crystal & space group & method & result & experiment \\
\hline
hexagonal Zr$_2$NbN (zirconium niobium nitride) & P6$_3$/mmc, #194 & hybrid DFT (HSE06) & volume 16.7 Å3/atom & - \\
SrBi2Nb2O9 & Cmc21 & MS2 & cell length a 24.904 Å; cell parameter along the b axis 5.563 Å; unit cell dimension c 5.578 Å & a = 25, b = 5.506, c = 5.506 Å (diffraction, on the paper's own axes) \\